First-principles data

r2SCAN+rVV10 run on C10H12CoN2O6S (space group C2/c) finished: magnetization M = 0.0 μ_B/atom
r2SCAN+rVV10 run on YInSe2 (space group R-3m) finished: magnetization M = 0.0 μ_B/atom
HSE06+D3 run on tolbachite (CuCl2) (remark: in its own antiferromagnetic order) finished: magnetization M = 0.0 μ_B/atom
r2SCAN+rVV10 run on AgRh3Ni3Pt2 (space group Cm) finished: magnetization M = 0.7 μ_B/atom
HSE run on CrMnSb2O8 (space group Cmmm), +0.75% shear strain between [010] and [100] finished: magnetization M = 0.6 μ_B/atom
HISS run on NdCu2BiO2Se2 (space group P4mm) finished: magnetization M = 0.4 μ_B/atom
r²SCAN run on Li2YScC2 (space group F-43m) finished: magnetization M = 0.0 μ_B/atom
r2SCAN+rVV10 run on NaInO2 (space group R-3m) finished: magnetization M = 0.0 μ_B/atom
r2SCAN+rVV10 run on Au2SnMoS6 (space group P1) finished: magnetization M = 0.0 μ_B/atom
r²SCAN run on Mo5As4 (space group I4/m) finished: magnetization M = 0.0 μ_B/atom
r2SCAN+rVV10 run on Ag8Hg3HfSn3TcTe8Se8 (space group C2) finished: magnetization M = 0.0 μ_B/atom
r²SCAN run on Y6Fe2Ga (space group Immm) finished: magnetization M = 0.0 μ_B/atom
r2SCAN+U+rVV10 run on amarantite (Fe2O(SO4)2·7H2O) finished: magnetization M = 0.0 μ_B/atom
r²SCAN run on LaY3O6 (space group Ia-3) finished: magnetization M = 0.0 μ_B/atom
r2SCAN+rVV10 run on BiVSb14Te24 (space group Cm) (remark: the magnetic order is undecided) finished: magnetization M = 0.1 μ_B/atom
LDA run on VGe2I6 (space group C2/m) finished: magnetization M = 0.3 μ_B/atom
r²SCAN run on Cr11Ru4 (space group P42/mnm) finished: magnetization M = 0.0 μ_B/atom
r2SCAN+U run on Bi2MnInO6 (space group P1) finished: magnetization M = 0.4 μ_B/atom
r²SCAN run on Hf2FeNiBi2 (space group I-42d) finished: magnetization M = 0.0 μ_B/atom
r²SCAN run on V6Al2Sn (space group C2/m) finished: magnetization M = 0.0 μ_B/atom
r²SCAN run on NiAs-type MnSb (space group P63/mmc) finished: magnetization M = 1.9 μ_B/atom [expt.: saturation moment per atom = 1.75 μB]
HSE12s run on MnCo3Pt2Ni2 (space group P-4m2) finished: magnetization M = 1.6 μ_B/atom
r²SCAN run on V5S8 (space group C2/m) finished: magnetization M = 0.0 μ_B/atom
r2SCAN+rVV10 run on Tl3BiPu2Te6 (space group C2/m) finished: magnetization M = 0.0 μ_B/atom